Calculated properties

Formula	Symmetry	System	Functional	Atomic volume [Å³/atom]	experimental value
ordered ZnS0.5Te0.5	P3m1	+1.2% equibiaxial strain in (11-20)	r2SCAN	24.3	-
K12As4O17	P1	-	r2SCAN+rVV10	17.2	-
NbNiCa2O6	P21/m	-	r2SCAN+U	11.4	-
HfGe	Fm-3m	-	r2SCAN	19.9	-
orthorhombic Ca2Ge	-	-	LAK	28.1	Ca2Ge (P63mc): volume = 31.39 Å³/atom (diffraction)
Mg13Cd7Zn14SnSe35	P1	-	HSEsol	25.0	-
C18H14O2S2	P-1	-	r2SCAN+rVV10	10.1	volume = 10.94 Å³/atom (293 K, diffraction)
MnCsP4O12	P21	-	r2SCAN+U	14.4	volume = 14.21 Å³/atom (diffraction)